Computed values

Crystal; Space group; System; Functional; Remark; Theoretical band gap [eV]; expt.
tetragonal MgBeGe₂P₄; #82; using the MgBeSi₂P₄ cell parameters; PBEsol0; -; 2.36; -
monoclinic ThSe₂Cl₂; #12; atomically thin sheet, 2 layers thick; HSE12; -; 2.71; -
cubic V₂SiS₄; #227; -; r2SCAN+rVV10; -; 0.62; -
tetragonal WRuCo₂; #123; -; HSE; -; 0.00; -
orthorhombic Hg₃ZnSeTe₃; #25; biaxially strained by +2.4% in the (001) plane, cell otherwise fixed; r2SCAN+D4; -; 0.00; -
tetragonal CsKHgO₂; #107; using the CsRbHgO₂ cell parameters; B3LYP; -; 3.73; -
monoclinic Ca₄PBr₅; #12; -; HSE; -; 2.88; -
orthorhombic Ba₂TlIn; #38; -; r²SCAN; -; 0.00; -
tetragonal Sr₂Pd₄PtSn₃; #115; -; HSE; -; 0.00; -
K2Mn(SeO3)2; R-3m; -; HSE; -; 4.77; -
monoclinic TlBiW₂O₈; #15; -; HSE; -; 3.69; -
Tm2O2(CN2); P-3m1; -; HSE; 4f levels left out; 5.27; -
rhombohedral ordered SrSe₀.₅Te₀.₅; #166; -; TPSSh; -; 2.41; -
monoclinic GeTe₂O₆; #15; -; r²SCAN; -; 3.87; -
tetragonal LaPtAsO; #129; -; HSE; -; 0.00; -
cubic SrLu₂O₄; #227; using the CaLu₂O₄ cell parameters; DD-RSH-CAM; -; 6.79; -
triclinic TcTe₇S₄O₂₇Cl; #1; -; HSE; -; 3.12; -
rhombohedral Sc₄Ag₂LiAl; #166; -; r²SCAN; -; 0.00; -
rhombohedral Bi₃AmRu₄O₁₄; #166; -; HSE; -; 0.61; -
hexagonal Cs₂RuO₃; #190; -; HSE; -; 3.42; -
tetragonal Mg₂In₂Bi; #127; -; r2SCAN+rVV10; -; 0.00; -
rock-salt CaTe; Fm-3m; -; HSE06, corrected for spin-orbit coupling; -; 2.03; optical gap 4.1 eV
rhombohedral CdMgSSe; #160; +1.5% equibiaxial strain in (0001); DD-r2SCANH; -; 2.74; -
SrCaMgF6; P-31c; -; HSE; -; 9.06; -